CsHgBr3 (Pm-3m) was studied in rSCAN (remark: doubtful), where its density of states within about 0.2 eV of the Fermi energy equals 0.084 states/eV per atom.
InPd (P-6m2) was studied in r2SCAN (remark: without LO-TO splitting), where its ω_max(Γ) equals 192 cm^-1.
cubic tin monophosphide was studied in PET-MAD-S 1.6 (machine-learned potential), where its arithmetic mean of the Voigt and Reuss shear moduli equals 40.62 GPa, its aggregate Young's modulus Y (VRH) equals 102.7 GPa, its C11 equals 151.3 GPa, its C12 equals 33.10 GPa and its C44 equals 31.48 GPa.
A sheet of Hf3S2Se2Te2 (C2/m) (2 layers) was studied in r²SCAN+D3(BJ), where its cleavage energy E_cl equals 0.34 J/m2.
Within PBE, beta-brass (ZnCu) is found to have a bulk elastic modulus of 114 GPa. In the lab, it shows a bulk modulus of 116.2 GPa (298 K, adiabatic).
Within PBE, Zr2CuAl (Fm-3m) is found to have a volume per atom of 18.6 Å^3/atom.
GdPt2B2C (I4/mmm) was studied in r2SCAN, where its volume per atom equals 12.9 Å^3/atom.
Within r²SCAN+rVV10, K4AgPbBi2 (Pma2) is found to have a volumetric mass density of 4.96 g cm⁻³, an energy relative to competing phases of 53 meV/atom, a cohesive energy (E_coh) of 2.26 eV per atom and a DOS at the Fermi level of 0.14 per eV per atom.
LaCu4AuP2 (P4/mmm) was studied in r2SCAN, where its enthalpy of formation equals -0.44 eV per atom.
Within PBEsol, the (100) Ni2GaSb surface (Pmn21) (3.7 Å slab) is found to have an E_surf of 1.22 J/m2.
Within PET-OMat-S (machine-learned potential), BaMg2Sb2 (P-3m1) is found to have a volume per atom of 33.1 Å^3/atom. As measured, it has a volume of 31.92 Å³/atom (diffraction).
Within r2SCAN, TiMn2Ni4Al (P4/mmm) is found to have a largest local moment of 3.69 Bohr magnetons, a volume magnetization μ_0M of 1.10 T, an absolute spin polarisation at the Fermi level of 22 % and an energy of the lowest non-ferromagnetic order relative to the ferromagnetic state of 27.7 meV per magnetic atom.
Within r2SCAN, indium orthotantalate (Cmmm) is found to have an electron band mass of 0.72 mₑ.
Within r²SCAN with the coupling to phonons, Sc2PbC MAX phase is found to have a γ (r2SCAN) of 7.35 mJ/(mol K²).
Within PBEsol, InAl2P2As (P3m1) is found to have an electron band mass of 0.34 mₑ.
ScZrSi2 (Pmn21) was studied in r2SCAN, where its enthalpy of formation equals -0.91 eV per atom.